## chalcopyrite BeGeAs2
r2SCAN+rVV10 results
atomic volume: 20 Å³/atom

## tetragonal intermetallic Ti4MoAl3 [I4/mmm]
r²SCAN results
atomic volume: 16 Å³/atom

## hexagonal lutetium ruthenium gallium boride Lu3Ru9Ga2B4 [P6/mmm]
r²SCAN results
atomic volume: 14 Å³/atom

## trigonal Ge2SiO6 [P312]
r2SCAN+rVV10 results
atomic volume: 9 Å³/atom

## hexagonal intermetallic IrAu [P-6m2]
GGA-PBE results
atomic volume: 16 Å³/atom

## KTcO(PO4) [P4122]
r²SCAN results
atomic volume: 14 Å³/atom

## SnSi3 [P-4m2], +1.5% biaxial strain in the (001) plane
GGA-PBEsol results
atomic volume: 24 Å³/atom

## tetragonal barium lead copper oxide BaPbCu2O4 [I4mm]
r²SCAN results
atomic volume: 15 Å³/atom

## tetragonal intermetallic HgMgBi [P4/nmm]
MS2 results
atomic volume: 25 Å³/atom

## orthorhombic copper niobium molybdenum sulfide CuNbMoS4 [Pmm2]
r²SCAN results
atomic volume: 19 Å³/atom

## orthorhombic intermetallic TaMoCo6 [Amm2]
GGA-PBE results
atomic volume: 12 Å³/atom

## hexagonal osmium boride OsB2 [P63/mmc]
GGA-PBE results
atomic volume: 9 Å³/atom
measured: OsB2 (Pmmn): volume 9.18 Å³/atom (diffraction)

## trigonal titanium molybdenum chloride TiMoCl6 [P312]
r2SCAN+U+rVV10 results
atomic volume: 24 Å³/atom

## rock-salt SrTe, +0.8% (001) biaxial strain
WC results
atomic volume: 36 Å³/atom

## half-Heusler ZrPtSn
r²SCAN results
atomic volume: 22 Å³/atom

## monoclinic Be7SiN6 [Cm]
r²SCAN results
atomic volume: 7 Å³/atom